{"formula": "La3Sb2Se3", "sg": "P4/nmm", "case": "pH: 7", "xc": "a Pourbaix diagram (r2SCAN, with tabulated energies of ions and oxides)", "Pourbaix decomposition energy at pH 7 and 0 V [eV per atom]": 0.65, "atomic fraction lost to dissolution or gas evolution at pH 7 and 0 V (excluding O and H) [%]": 38, "PBR based on oxygen-containing solid products (pH 7, 0 V)": 0.0}